First-principles data

Q: What does DFT-r2SCAN give for orthorhombic BaHgSnS4 in Ama2?
A: The refractive indices for light polarised (along a) is 2.168, the refractive indices for light polarised (along b) is 2.279 and the refractive indices for light polarised (along c) is 2.490.

Task: estimate the r²SCAN with HSE06 band edges result for V_Ge in orthorhombic Cu2ZnGeSe2S2 in Pmn21.
Answer: unpaired electrons (charge -1) 3, unpaired electrons (charge -2) 0.00 and unpaired electrons (charge -3) 1

Q: What does HSE06+D3(BJ) give for trigonal Se in P3121 (-1% biaxial strain in the (10-10) plane)?
A: The calculated band gap is 1.70 eV.
In experiments on unstrained Se (grey (trigonal), P3121), the band gap is 1.8 eV.

Task: estimate the DFT-r2SCAN result for Mg3TcN4 in Pmn21.
Answer: root-mean-square Fermi velocity 0.64 10⁵ m/s, plasma frequency along a 0.31 eV, plasma frequency along b 0.43 eV and plasma frequency along c 0.61 eV

Q: What does DFT-r2SCAN give for LiNiUS3 in P21/m?
A: The sizes of spin moments (with spin-orbit coupling, Ni) is 0.76 μB, the sizes of spin moments (with spin-orbit coupling, U) is 1.74 μB, the sizes of spin moments (with spin-orbit coupling, S) is 0.09 μB and the net spin moment (with spin-orbit coupling) is 0.90 μB per formula unit.

Task: estimate the DFT-r2SCAN result for tetragonal Mg2Pd5Bi in I4/mmm.
Answer: interband ε2 (0.5 eV) 65, interband ε2 (0.75 eV) 53, interband ε2 (1 eV) 47, interband ε2 (1.25 eV) 26, interband ε2 (1.5 eV) 23 and interband ε2 (2 eV) 19

Task: estimate the DFT-r2SCAN result for orthorhombic MnCoB2 in Pmn21.
Answer: energy of formation -0.34 eV per atom

Task: estimate the r²SCAN and r²SCAN+rVV10 result for tetragonal BiCu2InSe4 in I-42m.
Answer: static permittivity 15.5

Task: estimate the DFT-r2SCAN result for LiAuF4 in C2/c.
Answer: strongest infrared line 371 cm-1, strongest infrared line's intensity 319 km/mol, total infrared intensity 1418 km/mol and highest polar longitudinal frequency 642 cm-1

Q: What does DFT-HSE06 give for the (001) surface of La5MgRe3O16 in P-1 (ending in half a plane of La over O, from the bulk band edges)?
A: The surface electron affinity is 3.37 eV.

Q: What does r²SCAN shifted to the HSE06 gap give for trigonal TlGeSbO6 in P-31c?
A: The refractive index at long wavelengths is 2.08, the electronic permittivity is 4.35, the refractive index at 589 nm is 2.18, the birefringence at long wavelengths is 0.012, the birefringence at 589 nm is 0.032 and the onset of direct absorption at 1 per μm is 2.42 eV.

Task: estimate the DFT-r2SCAN result for P_Ge in a-Ge33.33O66.67 (at.%) (averaged across sites, EF - E_VBM = 0 eV, reservoirs: black phosphorus and elemental germanium) (remark: the same calculation in HSE06 failed its lab check; a learned potential made the glass).
Answer: formation energy (charge +1) -4.08 eV, formation energy (charge 0) -0.40 eV and formation energy (charge -1) 2.87 eV

Q: What does DFT-r2SCAN give for triclinic Na6P4O10·4H2O in P-1?
A: The highest polar longitudinal frequency is 3615 cm-1.

Q: What does r²SCAN with HSE06 band edges give for V_O in trigonal BaTa2O6 in P-31m?
A: The transition level above valence band (+2/+1) is 3.67 eV, the transition level below conduction band (+2/+1) is 2.26 eV, the transition level above valence band (+1/0) is 3.77 eV, the transition level below conduction band (+1/0) is 2.16 eV, the transition level above valence band (0/-1) is 4.81 eV and the transition level below conduction band (0/-1) is 1.12 eV.

Q: What does DFT-r2SCAN give for AlSi on amorphous HfO2 (remark: a learned potential made the glass; this method failed a lab check: effective work function on HfO₂)?
A: The effective work function is 3.39 eV.

Q: What does DFT-r2SCAN give for orthorhombic Ru5Si3 in Pbam?
A: The reflectance (450 nm) is 57 %, the reflectance (550 nm) is 53 %, the reflectance (633 nm) is 56 % and the reflectance (650 nm) is 57 %.

Q: What does PBE0 give for the Nb_Zr-C_O complex in monoclinic ZrO2 in P21/c?
A: The binding energy (positive if they attract) (C_O(+2) + Nb_Zr(+1) → C_O–Nb_Zr(+3)) is 0.54 eV, the binding energy (positive if they attract) (C_O(-2) + Nb_Zr(+1) → C_O–Nb_Zr(-1)) is 1.38 eV and the binding energy (positive if they attract) (C_O(-2) + Nb_Zr(0) → C_O–Nb_Zr(-2)) is 0.36 eV.

Task: estimate the DFT-r2SCAN result for leningradite PbCu3V2O8Cl2.
Answer: energy of formation -1.66 eV per atom

Q: What does DFT-r2SCAN give for monoclinic Ca3Y2Pt4 in P21/c?
A: The plasma frequency is 2.14 eV, the rms Fermi velocity is 3.07 ×10⁵ m/s, the resistivity times mean free path is 35.8 ×10⁻¹⁶ Ω m², the lowest plasma frequency is 2.00 eV, the highest plasma frequency is 2.39 eV and the resistivity times mean free path along best axis is 30.8 ×10⁻¹⁶ Ω m².

Q: What does SCAN give for a nanosheet of triclinic Bi3Sb3S4Te5 in P1 (1L) (remark: doubtful)?
A: The surface electron affinity is 4.34 eV.

Q: What does DFT-r2SCAN give for orthorhombic Y3Mg2Rh3Zn in Amm2?
A: The elastic constant (C11) is 125 GPa, the elastic constant (C12) is 78.6 GPa, the elastic constant (C13) is 81.9 GPa, the elastic constant (C22) is 133 GPa, the elastic constant (C23) is 62.5 GPa and the elastic constant (C33) is 124 GPa.

Q: What does DFT-HSE06 give for trigonal MgNi2O3 in P-3m1?
A: The calculated band gap is 5.01 eV.

Task: estimate the DFT-r2SCAN result for wurtzite LiBr.
Answer: field gradient Vzz (Li) 0.00 ×10²¹ V/m², field gradient Vzz (Br) -0.162 ×10²¹ V/m², field gradient's asymmetry (Br) 0.00, quadrupole coupling size (Br) 1.21 MHz and highest NQR line (Br) 0.604 MHz

Task: estimate the DFT-PBEsol result for BaSe2 in I4/mmm.
Answer: mean electron mass 0.72 electron masses

Task: estimate the r²SCAN+rVV10 result for orthorhombic Ba5Fe4S11 in Pmn21.
Answer: shear modulus 15.9 GPa, Young's modulus 42.2 GPa, Poisson ratio 0.33, density 4.08 g/cm³, hydrostatic bulk modulus 40.5 GPa and universal anisotropy index 1.1

Task: estimate the r²SCAN0 result for o-SiP.
Answer: calculated least direct gap 3.05 eV
As measured, it has a band gap of 1.71 eV.

Q: What does DFT (LDA) give for the (110) surface of KVCl6 in F-43m (17.0 Å film)?
A: The surface ionization energy is 7.30 eV.

Task: estimate the r²SCAN+U result for orthorhombic CrOsO4 in Cmmm.
Answer: net moment 0.00 μB per atom

Task: estimate the r²SCAN+rVV10 result for CeBrCl3 in C2/m.
Answer: electron mass (at 3° from c) 39 m_e and electron mass (at 3° from the normal to the bc plane) 48 m_e

Q: What does r²SCAN+rVV10 give for orthorhombic Pt3In2Sb in Cmcm?
A: The calculated band gap is 0.00 eV.

Q: What does DFT-r2SCAN give for the cubic Sr3Ir4Sn4 (100) surface in I-43m (terminated by half a plane of Sr, with 2 Ir beneath)?
A: The mean surface energy is 1.20 J/m² and the mean tensile surface stress averaged over directions is 0.2 N/m.

Q: What does DFT-r2SCAN give for MoPd4Pt3 in Pmmn?
A: The mean Bader basin volume (Mo) is 12.4 Å³, the mean Bader basin volume (Pd) is 14.9 Å³ and the mean Bader basin volume (Pt) is 16.1 Å³.